Calculated properties

InSbSe in Pnma | DFT-r2SCAN | V/N: 30.9 Å³ per atom
CuMnTi2 in Fm-3m | DFT-r2SCAN | V/N: 13.6 Å³ per atom
Ca2Hf5O12 in P1 | DFT-HSE06 | V/N: 12.4 Å³ per atom
Ag2Li4Te3 in P-3m1 | r2SCAN+D4 | V/N: 23.2 Å³ per atom
ReCa4N5 in I4 | DFT-r2SCAN | V/N: 13.8 Å³ per atom
Bi2CrSbS6 in P21/m | r2SCAN+rVV10 | V/N: 23.4 Å³ per atom
Li2CrS3 in C2/c | DFT-r2SCAN | V/N: 15.8 Å³ per atom
PbAg2GeCl6 in R3 | MACE-MPA-0 (machine-learned potential) | V/N: 28.9 Å³ per atom
Ga8AuCuAg2 in I4/mmm | BEEF-vdW | V/N: 20.2 Å³ per atom
Al5Mg in P-6m2 | DFT-PBEsol | V/N: 17.2 Å³ per atom
InCa4N in Cmcm | r2SCAN+rVV10 | V/N: 26.3 Å³ per atom
L12 Zn3Mn in Pm-3m | DFT (LDA) (remark: not the ground state; doubtful) | V/N: 12.2 Å³ per atom; vs experimental value: volume = 14.38 Å³/atom (diffraction)
α-Co2SiO4 | DFT-PBEsol | V/N: 10.0 Å³ per atom; vs experimental value: volume = 10.57 Å³/atom (diffraction)
MoZr2Si2 in C2/m | r2SCAN+rVV10 | V/N: 17.4 Å³ per atom
TaAlCa2O6 in Fm-3m | SCAN+rVV10 | V/N: 11.2 Å³ per atom
Ni2Ac2Br in R-3m | r2SCAN+rVV10 | V/N: 26.4 Å³ per atom
orthorhombic Ta3N5, +2.25% equibiaxial strain in (010) | DFT-PBEsol | V/N: 13.0 Å³ per atom; vs experimental value: unstrained Ta3N5 (Cmcm): volume = 12.73 Å³/atom (diffraction)
Mo3V2Ta3 in Immm | DFT-r2SCAN | V/N: 15.9 Å³ per atom
InFeLa3S7 in P63 | DFT-PBEsol (remark: not the ground state) | V/N: 22.6 Å³ per atom; vs experimental value: volume = 23.27 Å³/atom (173 K, diffraction)
Ba2NiAs2 in Cmcm | DFT-r2SCAN | V/N: 26.3 Å³ per atom
NaHS in Cmcm | r2SCAN-L | V/N: 16.3 Å³ per atom
Cu4CoSi2S7 in C2 | MACE-MPA-0 (machine-learned potential) (remark: not the ground state) | V/N: 17.8 Å³ per atom
Ca2Ta2O7 in C2/m | DFT-r2SCAN | V/N: 16.0 Å³ per atom; vs experimental value: Ca2Ta2O7 (Fd-3m): volume = 12.67 Å³/atom (diffraction)
CdLi2Si2Te2Se4 in Fdd2 | r2SCANh | V/N: 26.7 Å³ per atom
Ta4Nb3Mo2 in P-1 | DFT-r2SCAN | V/N: 17.4 Å³ per atom
Ga12RuLa2 in P4/nbm | DFT-r2SCAN | V/N: 19.6 Å³ per atom
YPd2O4 in I41/a | DFT-r2SCAN | V/N: 11.8 Å³ per atom
FrCdCmSe3 in Cmcm | r2SCAN+rVV10 | V/N: 32.6 Å³ per atom
Bi6PoTe2 in P-3m1 | r2SCAN+D4 | V/N: 35.8 Å³ per atom
TaBiBa2O6 in C2/m, uniaxial strain ∥ [001]: +1% | BEEF-vdW | V/N: 16.3 Å³ per atom
Ti2.25Fe0.75AlC in Pm-3m, random alloy | DFT-r2SCAN | V/N: 13.8 Å³ per atom
ordered Cs0.25Na0.75InTe2 in P4/mcc | r2SCAN+rVV10 | V/N: 32.8 Å³ per atom